Experiment gives NdCu4P2 (Pnnm, 42 atoms per cell, diffraction) a unit cell volume of 630 Å³.
Experiments find that AgTeNO5 (Pbcn, 32 atoms per cell, diffraction) has a unit cell volume of 421 Å³.
Experiment gives FeRh (CsCl-type, Pm-3m, 2 atoms per cell, powder, 298 K, 52.0 at.% Rh, annealed, faint traces of fcc phase, X-ray diffraction) a unit cell volume of 27 Å³.
Experiments find that KMoAsO6 (Pnma, Z = 4, 293 K, diffraction) has a unit cell volume of 493 Å³.
Experiment gives UBi2 (tetragonal, P4/nmm, 6 atoms per cell) a unit cell volume of 176 Å³.
Experiments find that Cu3VS4 (cubic, P-43m, 8 atoms per cell, P-43m cell) has a unit cell volume of 155 Å³.
Experiments find that SiC (4H, P63mc, Z = 4) has a unit cell volume of 83 Å³.
Experiments find that U (γ, bcc, Im-3m, 2 atoms per cell, 1078 K) has a unit cell volume of 44 Å³.
Experiments find that NiCo2O4 (Fd-3m, 56 atoms per cell, powder XRD) has a unit cell volume of 537 Å³.
Experiment gives HfV2 (C15 Laves, Fd-3m, 24 atoms per cell, 298 K) a unit cell volume of 405 Å³.
Experiments find that Mn3WO6 (R-3, hexagonal axes, Z = 6, diffraction) has a unit cell volume of 718 Å³.
Experiments find that Dy3GaFeSe7 (P63, 24 atoms per cell, 293 K, X-ray diffraction) has a unit cell volume of 554 Å³.
Experiment gives PbSe (rock salt, Fm-3m, 8 atoms per cell, 1.2 K, neutron powder diffraction) a unit cell volume of 227 Å³.
Experiment gives C8H16CuIS4 (I4, 60 atoms per cell, 150 K, diffraction) a unit cell volume of 661 Å³.
Experiments find that Ca3Au (Pnma, Z = 4, diffraction) has a unit cell volume of 528 Å³.
Experiments find that Tl2Mo6Se6 (hexagonal, P63/m, 14 atoms per cell) has a unit cell volume of 312 Å³.
Experiment gives LaOF (γ, R-3m, hexagonal axes, Z = 6) a unit cell volume of 285 Å³.
Experiments find that ErNi7B3 (I41/amd, Z = 8, diffraction) has a unit cell volume of 914 Å³.
Experiments find that KMgBO3 (P213, 24 atoms per cell, powder, X-ray diffraction) has a unit cell volume of 319 Å³.
Experiment gives Ag2GeS3 (Cmc21, Z = 4, 300 K, synchrotron powder XRD) a unit cell volume of 529 Å³.
Experiments find that Rb2NiF6 (Fm-3m, 36 atoms per cell, diffraction) has a unit cell volume of 606 Å³.
Experiment gives LaPdTl (Fe2P type, P-62m, 9 atoms per cell) a unit cell volume of 216 Å³.
Experiment gives La3Cu3Sb4 (I-43d, Z = 4) a unit cell volume of 950 Å³.
Experiment gives AuMnSb (F-43m, 12 atoms per cell) a unit cell volume of 260 Å³.